DFT results

According to DFT (r2SCAN), CdIn2Se2S2 [F-43m] has a bulk elastic modulus of 66 GPa.
According to DFT (r2SCAN), TiCrCo2 [P4/mmm] has a bulk elastic modulus of 182 GPa.
At the DFT (r2SCAN) level, ZnNi2O3(O2) [C2/m] shows a bulk elastic modulus of 97 GPa.
According to DFT (r2SCAN), CdAs [Pbca] has a bulk elastic modulus of 59 GPa.
According to DFT (r2SCAN), Sr2MnO4 [I4/mmm] has a bulk elastic modulus of 139 GPa. When Sr2MnO4 (I4/mmm) is measured, the bulk modulus is 129 GPa (layered perovskite, quoted from earlier high-pressure experiment).
According to DFT (r2SCAN), LaMg7Ag5 [Imm2] has a bulk elastic modulus of 60 GPa.
At the DFT (r2SCAN) level, Ni3Al7 [Im-3m] shows a bulk elastic modulus of 126 GPa.
According to PET-MAD-S 1.6 (machine-learned potential), KAgZrF6 [P312] has a bulk elastic modulus of 23 GPa.
At the DFT (PBEsol) level, Cd3SbBr2Cl [Pm] shows a bulk elastic modulus of 14 GPa.
According to DFT (r2SCAN), YNi3ZnAl [P-62m] has a bulk elastic modulus of 134 GPa.
At the DFT (r2SCAN) level, Cu7Ga [Fm-3m] shows a bulk elastic modulus of 156 GPa.
According to DFT (PBEsol), TaCr7 [I4/mmm] (at 6 GPa) has a bulk elastic modulus of 289 GPa.
According to MACE-MPA-0 (machine-learned potential), Hf3RhCo2Al3 [P-62m] has a bulk elastic modulus of 158 GPa.
At the DFT (PBEsol) level, TaNbMo10 [C2/m] shows a bulk elastic modulus of 266 GPa.
At the DFT (r2SCAN) level, Mg3Ag4In [R-3m] shows a bulk elastic modulus of 75 GPa.
At the DFT (r2SCAN) level, CuMnS4 [P21/c] shows a bulk elastic modulus of 75 GPa.
At the DFT (r2SCAN) level, SrRuIrB2 [I-4m2] shows a bulk elastic modulus of 102 GPa.
At the DFT (r2SCAN) level, HfTi2MnCo8 [R3m] shows a bulk elastic modulus of 178 GPa.
At the DFT (r2SCAN) level, Ti3PS3 [I4132] shows a bulk elastic modulus of 89 GPa.
At the DFT (r2SCAN) level, Cd2ZnO3 [Imm2] shows a bulk elastic modulus of 119 GPa.
At the DFT (r2SCAN) level, CrFe2Ir9 [P4/mmm] shows a bulk elastic modulus of 305 GPa.
According to DFT (PBEsol), MgPbHg2S4 [I-42m] has a bulk elastic modulus of 52 GPa.
According to DFT (r2SCAN), ZrTaNb2Co2 [Fmm2] has a bulk elastic modulus of 190 GPa.
At the r2SCAN+D4 level, TiTaTe4 [P2/m] shows a bulk elastic modulus of 29 GPa.